When GeSi7 (space group R3m) is calculated with PET-OMAD-S (machine-learned potential), the lowest Γ-point phonon frequency excluding acoustic modes (imaginary reported as negative) is 70.24 cm⁻¹, the average linear thermal expansion coefficient at 300 K is 2.570 ppm/°C, the CTE perpendicular to c at 300 K is 2.833 ppm/°C, the linear thermal expansivity along c at 300 K is 2.045 ppm/°C, the Grüneisen γ(300 K) is 0.392 and the C_P(T = 300 K) is 164.24 J/(mol K). When magnesium cyanamide (MgCN2) (space group R-3m) is calculated with PBEsol, the lowest Γ-point phonon frequency excluding acoustic modes (imaginary reported as negative) is 257.2 cm⁻¹, the CTE perpendicular to c at 300 K is 14.73 ppm/°C, the C_P(T = 300 K) is 65.64 J/(mol K) and the S at 298.15 K is 57.20 J/(mol K). We ran PBEsol on CaCu2Si2 (space group I4/mmm) and found that its lowest Γ-point phonon frequency excluding acoustic modes (imaginary reported as negative) is 106.7 cm⁻¹, its average linear thermal expansion coefficient at 300 K is 12.83 ppm/°C, its Grüneisen γ(300 K) is 1.634, its C_P(T = 300 K) is 116.00 J/(mol K) and its S at 298.15 K is 142.00 J/(mol K). We ran PET-OMAD-S (machine-learned potential) on BeZn2S3 (space group P3m1) and found that its lowest Γ-point phonon frequency excluding acoustic modes (imaginary reported as negative) is 65.23 cm⁻¹, its average linear thermal expansion coefficient at 300 K is 6.852 ppm/°C, its CTE perpendicular to c at 300 K is 6.750 ppm/°C, its linear thermal expansivity along c at 300 K is 7.056 ppm/°C, its Grüneisen γ(300 K) is 0.823 and its C_P(T = 300 K) is 128.52 J/(mol K). We ran PET-OMAD-S (machine-learned potential) on half-Heusler TaFeSb and found that its lowest Γ-point phonon frequency excluding acoustic modes (imaginary reported as negative) is 178.5 cm⁻¹, its average linear thermal expansion coefficient at 300 K is 8.381 ppm/°C, its Grüneisen γ(300 K) is 1.893, its C_P(T = 300 K) is 70.50 J/(mol K) and its S at 298.15 K is 92.97 J/(mol K). We ran PET-OMAD-S (machine-learned potential) on chalcopyrite lithium gallium telluride (LiGaTe2) (space group I-42d) (P = 0.5 GPa) and found that its lowest Γ-point phonon frequency excluding acoustic modes (imaginary reported as negative) is 42.67 cm⁻¹, its average linear thermal expansion coefficient at 300 K is 14.16 ppm/°C, its Grüneisen γ(300 K) is 0.963, its C_P(T = 300 K) is 93.64 J/(mol K) and its S at 298.15 K is 152.40 J/(mol K). When LiGaTe2 (chalcopyrite, I-42d) at ambient pressure is measured, the linear thermal expansion coefficient is 9.8 10⁻⁶/K (303 to 563 K, variable-temperature powder XRD). We ran PBEsol on NiAs-type VP (space group P63/mmc) and found that its lowest Γ-point phonon frequency excluding acoustic modes (imaginary reported as negative) is 271.4 cm⁻¹, its average linear thermal expansion coefficient at 300 K is 7.511 ppm/°C, its CTE perpendicular to c at 300 K is 9.468 ppm/°C, its linear thermal expansivity along c at 300 K is 3.597 ppm/°C, its Grüneisen γ(300 K) is 1.447 and its C_P(T = 300 K) is 42.90 J/(mol K). We ran PET-OMAD-S (machine-learned potential) on Pt2Al3 (space group P-3m1) and found that its lowest Γ-point phonon frequency excluding acoustic modes (imaginary reported as negative) is 111.5 cm⁻¹, its average linear thermal expansion coefficient at 300 K is 10.26 ppm/°C, its Grüneisen γ(300 K) is 1.969, its C_P(T = 300 K) is 115.05 J/(mol K) and its S at 298.15 K is 147.55 J/(mol K). When strontium hydride (SrH2) (space group Fm-3m) is calculated with PBEsol, the lowest Γ-point phonon frequency excluding acoustic modes (imaginary reported as negative) is 627.3 cm⁻¹, the average linear thermal expansion coefficient at 300 K is 12.46 ppm/°C, the Grüneisen γ(300 K) is 0.997, the C_P(T = 300 K) is 42.45 J/(mol K) and the S at 298.15 K is 48.15 J/(mol K). Experimentally, SrH2 (Pnma) has a heat capacity of 9.61 cal/(mol K) (298.15 K) and a standard entropy of 50 J/(mol K). When WSi3C4 (space group P3m1) is calculated with PET-OMAD-S (machine-learned potential), the lowest Γ-point phonon frequency excluding acoustic modes (imaginary reported as negative) is 84.47 cm⁻¹, the average linear thermal expansion coefficient at 300 K is 2.693 ppm/°C, the Grüneisen γ(300 K) is 0.761, the C_P(T = 300 K) is 123.44 J/(mol K) and the S at 298.15 K is 113.04 J/(mol K). We ran PET-OMAD-S (machine-learned potential) on CdZnTe2 (space group R3m) and found that its lowest Γ-point phonon frequency excluding acoustic modes (imaginary reported as negative) is 36.00 cm⁻¹, its average linear thermal expansion coefficient at 300 K is 6.907 ppm/°C, its Grüneisen γ(300 K) is 0.676, its C_P(T = 300 K) is 97.24 J/(mol K) and its S at 298.15 K is 175.44 J/(mol K). When Ca2Pd2Mg (space group Immm) is calculated with PBEsol, the lowest Γ-point phonon frequency excluding acoustic modes (imaginary reported as negative) is 95.88 cm⁻¹, the average linear thermal expansion coefficient at 300 K is 14.60 ppm/°C, the Grüneisen γ(300 K) is 1.438, the C_P(T = 300 K) is 122.60 J/(mol K) and the S at 298.15 K is 185.50 J/(mol K).